DFT results

V<sub>12</sub>RhGe<sub>3</sub> [No. 47] by r2SCAN → V–V nearest-neighbor distance 2.25 angstrom, minimum vanadium–germanium bond distance d<sub>min</sub> 2.62 angstrom, minimum vanadium–rhodium bond distance d<sub>min</sub> 2.62 angstrom
SrCaCdAsP [Cmc21] by r2SCAN+rVV10 shifted to the HSE06 gap → index of refraction for a-polarized light (589 nm) 3.50, b-axis refractive index at 589 nm 3.60, refractive index at 589 nm for light polarized along c 3.33
SrZr<sub>4</sub>(AsO<sub>4</sub>)<sub>6</sub> [No. 148], Mo dopant on an As site, in the growth regime where the defect forms most readily by r2SCAN with HSE06 band edges (remark: further charges may be stable) → E<sub>form</sub> at the VBM (q = +1) -2.84 eV, E<sub>form</sub> at the VBM (q = 0) 1.53 eV, E<sub>form</sub> at the VBM (q = -1) 5.21 eV
ScGaAl<sub>2</sub>N<sub>4</sub> [No. 6] by r2SCAN → calculated bandgap energy 3.46 eV
ZrNiCu [No. 63] by r2SCAN → rigidity modulus 58.5 GPa, E 156 GPa, Poisson's ratio 0.33, ρ<sub>calc</sub> 8.02 g/cm³, inverse volume compressibility 157 GPa, universal anisotropy factor A<sub>U</sub> 0.34
Ca<sub>2</sub>BiO<sub>2</sub>(AsO<sub>4</sub>) [No. 36], Bi-on-Ca antisite defect, in the growth regime where the defect forms most readily by r2SCAN with HSE06 band edges (remark: further charges may be stable) → E<sub>form</sub> at the VBM (q = +1) -1.98 eV, E<sub>form</sub> at the VBM (q = 0) 1.51 eV, E<sub>form</sub> at the VBM (q = -1) 4.30 eV
Hf<sub>2</sub>Sb<sub>3</sub>Te [No. 8] by r2SCAN → rigidity modulus 49 GPa, E 122 GPa
HoNiCu<sub>4</sub> [No. 65] by r2SCAN → ρ<sub>calc</sub> 9.43 g/cm³, decomposition energy (negative if stable) 5 meV atom⁻¹, total density of states (TDOS) at E<sub>F</sub> 0.48 per eV per atom
Pd<sub>3</sub>InCu<sub>2</sub> [No. 164] by PBEsol → wavenumber of the lowest-lying optical phonon at the Brillouin zone centre (negative if imaginary) 58.35 cm^-1, phonon-limited basal-plane resistivity at 300 K 7.408 μΩ cm, phonon-limited electrical resistivity ρ<sub>c</sub> at 300 K 6.795 μΩ cm, electron-phonon coupling parameter 0.216, mean free path of electrons at 300 K 16.19 nm
SrY<sub>11</sub>Zn<sub>2</sub>S<sub>10</sub> [No. 12] by r2SCAN → rigidity modulus 51 GPa, E 127 GPa
CdCsGdO3 [Cmcm] by r2SCAN → hull distance 90 meV atom⁻¹, cohesive energy E<sub>c</sub> 4.58 eV/atom, ρ<sub>calc</sub> 6.02 g/cm³
La<sub>2</sub>Lu<sub>2</sub>Si<sub>2</sub>O [No. 139] by HSE12s → average volume per atom 23.2 A^3/atom
PSe [No. 14], at T = 300 K by r2SCAN+rVV10 → phonon frequency at which cumulative κ<sub>lat</sub> reaches 50% of the total 32 cm^-1, phonon frequency at which cumulative κ<sub>lat</sub> reaches 90% of the total 126 cm^-1
HfZrCoAs [P21/m] by r2SCAN → C11 289 GPa, C12 97.0 GPa, C13 83.1 GPa, C22 235 GPa, C23 105 GPa, C33 211 GPa
TlSbF6 [R-3], on the lattice of TlUF6 by HSE06+BSE → binding energy E<sub>b</sub> of the lowest-energy direct exciton 2.223 eV, spectral position of the lowest-energy bright exciton 3.990 eV, refractive index n at 589 nm with electron-hole interaction 1.708
Na<sub>2</sub>HgO<sub>2</sub> [No. 139] by r2SCAN → average on-site force constant of Na 57 N/m, average on-site force constant of Hg 251 N/m, average on-site force constant of O 158 N/m
Rb2TiTeO6 [R3] by r2SCAN shifted to the HSE06 gap → refractive index at 589 nm (E ⊥ c) 1.91, refractive index at 589 nm for light polarized along c 1.82
YInO3 [R-3c] by HSE06 → calculated bandgap energy 4.30 eV; vs measured: YInO3 (P63cm): band gap = 3.8 eV (powder, diffuse reflectance edge)
Rb<sub>2</sub>GaAlSn<sub>4</sub> [No. 5] by r2SCAN → magnetization M 0.00 μB/atom
TaVWCrAgAl [P4/nmm] by r2SCAN → maximum atomic magnetic moment μ<sub>max</sub> 2.12 μ_B, saturation magnetization 0.00 T, absolute value of the spin polarization at E<sub>F</sub> 0.00 %, energy of the lowest non-ferromagnetic order relative to the ferromagnetic state -143 meV per magnetic atom
cubic VN(100)/cubic PbS(100), fit 2 by r2SCAN+rVV10 (remark: this method failed a lab check: work of separation) → interface separation energy 0.593 J m-2
Ba<sub>3</sub>Sb<sub>2</sub>O<sub>6</sub> [No. 2], (01-1) face, Ba-terminated, with O beneath, from the bulk band edges by r2SCAN → CBM depth below vacuum 0.46 eV
SrCoRuSi<sub>2</sub> [No. 119] by r2SCAN → unscreened free-carrier plasma energy ħω_p 3.60 eV, lowest principal unscreened plasma frequency 3.06 eV, lowest plasmon energy 14.98 eV, percentage of solar radiation absorbed by an opaque slab 52 %, daylight transmittance of a 10 nm film 35 %, spectral width of the indefinite-permittivity range 0.00 eV
CaSnO3 [R-3], (01-12) surface, ending in O over O and Ca, from the bulk band edges by HSE06 → surface ionization potential (IP) 6.89 eV; vs measured: CaSnO3 (Pnma): surface ionisation energy = 8.305 eV (film, 12 nm, in situ UPS)